First-principles data

Formula; Symmetry; Case; Functional; Remark; Result; observed
a-In-Al-O (cation ratio In:Al = 67:33); -; -; r2SCAN+rVV10; a learned potential made the glass; mass density ρm 5.80 g/cc; -
AuRhZr; I4mm; -; r2SCAN; -; "absorptive part of the interband relative permittivity at 0.5 eV 55; absorptive part of the interband relative permittivity at 0.75 eV 43; absorptive part of the interband relative permittivity at 1 eV 27; absorptive part of the interband relative permittivity at 1.25 eV 13; absorptive part of the interband relative permittivity at 1.5 eV 7.1; absorptive part of the interband relative permittivity at 2 eV 11"; -
CuZn3Fe8O16; P-4m2; -; r2SCAN+U; -; magnetic moment per atom 0.00 Bohr magnetons per atom; -
CsNdTe2; R-3m; -; r2SCAN+rVV10; -; "electric field gradient Vzz at Cs -8.94 ×10²¹ V/m²; η of the EFG at Cs 0.00; modulus of the cesium nuclear quadrupole coupling e²Qq/h 0.741 MHz; highest pure quadrupole resonance frequency of cesium 0.159 MHz; electric field gradient Vzz at Te -0.28 ×10²¹ V/m²; η of the EFG at Te 0.00"; -
strontium hafnium oxide (SrHfO3); Cmcm; -; N12; -; "mean clamped-ion dielectric constant 4.196; directionally averaged long-wavelength refractive index 2.048"; -
Pt3GaB; R32; -; r2SCAN; metallic, and in good metals electrons carry most of the heat; "electronic thermal conductivity LσT at room temperature (Wiedemann–Franz) 14 W/mK; Pugh ratio (K/G) 5.37; longitudinal elastic wave velocity (vl) 3.93 km/s; transverse wave speed cT 1.52 km/s; mean sound velocity vm 1.72 km/s; Debye temperature TD 209 K; theoretical minimum κL 0.65 W/mK"; -
Ti3Ho2Si4; P41212; -; r2SCAN; -; "average QTAIM charge of Ho 1.44 e; average QTAIM charge of Ti 1.21 e; average QTAIM charge of Si -1.62 e"; -
Au2ScLa; P4/mmm; -; r2SCAN; -; "La 5d partial density of states at the Fermi level per eV per La atom 1.00; La 4f partial density of states at the Fermi level per eV per La atom 0.13; Sc 3d partial density of states at the Fermi level per eV per Sc atom 0.63; Au 5d partial density of states at the Fermi level per eV per Au atom 0.075"; -
V2Zr3Ge3; P63/mcm; -; r2SCAN; The state that began with all its spins parallel has lost its moments, and lies 117 meV per spin above this order in r2SCAN, which is far less than parallel spins do in the model. So its spins don't follow the model, and none of these values can be relied on; "Néel point 924 K; mean-field estimate of the ordering temperature 1360 K; Curie-Weiss temperature θCW -471 K; magnon bandwidth 698 meV; largest spin-wave velocity 160 km/s"; -
ZrCoNi4; F-43m; at 2.5 GPa; EAM (force field); -; lowest zone-centre optic mode frequency (negative when imaginary) 76.14 1/cm; -
1T-titanium(IV) selenide; P-3m1; [11-20] axis strained uniaxially by +1.2%; PBEsol+DMFT; -; calculated band gap 0.00 eV; unstrained TiSe2 (1T, normal state (1x1x1), P-3m1): band gap 0.08 eV (300 K, ARPES)
Cr8MoV2; C2/m; -; r2SCAN; -; "volume scaling exponent of the magnetic moment 2.26; bulk modulus −V(∂P/∂V) 119 GPa"; -
Ga2ZnPt2PdZr3; Amm2; -; r2SCAN; -; "real part of the relative permittivity at 633 nm 9.6; dielectric loss factor ε″ at 633 nm wavelength 29"; -
NaCl2; I4/mmm; -; r2SCAN; -; heat of formation -1.39 eV/atom; -
D03 vanadium-gallium; -; -; r2SCAN; -; "V–Ga nearest-neighbor distance 2.63 Å; V–V nearest-neighbor distance 2.63 Å"; -
Cs2Co3S4; Ibam; -; r2SCAN and HSE06; -; "high-frequency dielectric constant 4.85; ε_ion 3.48; n 2.20; birefringence Δn 0.283; below-gap reflectance 0.141; high-frequency polarizability α∞ 29.7 Å³ per formula unit"; -
TiIn2MnO6; R3; -; r2SCAN+U and HSE06; -; C15 3.3 GPa; -
Bi3Pd12Mn; P4/mmm; -; r2SCAN; -; "3d orbital population per Mn atom (occupied states) 5.4; manganese 3d band centre (filled states only, Fermi level at zero) -3.16 eV; 4d orbital population per Pd atom (occupied states) 9.3; palladium 4d band centre (filled states only, Fermi level at zero) -2.87 eV; 6s orbital population per Bi atom (occupied states) 1.7; bismuth 6s band centre (filled states only, Fermi level at zero) -11.48 eV"; -
AuSbS2; P-1; -; PBEsol; -; K0 20 GPa; -
CeFe2Al3; P6/mmm; -; LDA; "not the ground state; doubtful"; atomic volume 15.2 Å^3/atom; -
TiNiSi-type SnPtLa; Pnma; -; r2SCAN; -; "crystallographic density Dx 10.35 g/cc; E_hull (compound itself excluded from the hull) 15 meV per atom; E_coh per atom 5.42 eV/atom; electronic DOS g(EF) 0.67 per eV per atom"; -
TaZr2ScC4; P2/m; -; r2SCAN; -; "CIE L* 72; a* coordinate in CIELAB color space 1; colour coordinate b* 3; CIELAB chroma C* 4"; -
inverse spinel magnesium gallium oxide; Imma; Li on the Mg site (LiMg), growth conditions giving the lowest defect formation energy; r2SCAN with HSE06 band edges; further charges may be stable; "defect formation energy ΔHD,q (q = 0, EF = EV) 1.88 eV; defect formation energy ΔHD,q (q = -1, EF = EV) 3.43 eV"; -
BiMgVO5; P21/c; Pb on Bi's site; r2SCAN with HSE06 band edges; -; "number of unpaired spins in charge state +1 0.00; number of unpaired spins in charge state 0 1; number of unpaired spins in charge state -1 0.00"; -